First-principles data

crystal; symmetry; system; measured; theory; atomic volume [Å^3/atom]
Ti2CGe MAX phase; P63/mmc; at a pressure of 6 GPa; -; MACE-MPA-0 (machine-learned potential); 12.9
antifluorite rubidium selenide; -; -; volume 42.97 Å³/atom (diffraction); PBE+D2; 42.4
NiBi6Br; Cm; NM calculation; -; r2SCAN+rVV10; 31.3
KMoAsO6; Ima2; no spin; KMoAsO6 (Pnma): volume 13.70 Å³/atom (293 K, diffraction); r2SCAN; 13.6
NaSrCu2F7; C2/c; -; -; r2SCAN; 13.1
alpha-Na2MgPb; -; -; volume 28.75 Å³/atom (293 K, diffraction); r2SCAN; 28.5
InAl2PAs2; I-4m2; -0.75% biaxial strain in the (001) plane; -; GFN1-xTB (tight binding); 23.1
AgNiF4; P21/c; -; -; r2SCAN+rVV10; 11.7
Sr2NH; R-3m; -; -; r2SCAN+rVV10; 19.5
Rb2NiO2; I4/mmm; -; volume 22.82 Å³/atom (diffraction); r2SCAN+rVV10; 22.0
Li8Al; R-3; -; -; PBE; 18.3
PrNiTeO6; Pna21; -; -; r2SCAN; 12.0
CaPt4Ge12; Im-3; -; -; r2SCAN; 19.1
selenium tetrabromide (SeBr4); I-42m; -; SeBr4 (P31c): volume 34.18 Å³/atom (diffraction); r2SCAN+D4; 35.2
MgPb2S2Se; I4/mmm; -; -; PET-OMAD-S (machine-learned potential); 24.1
BaClI; P4/nmm; -; -; PBE+D3(BJ); 35.8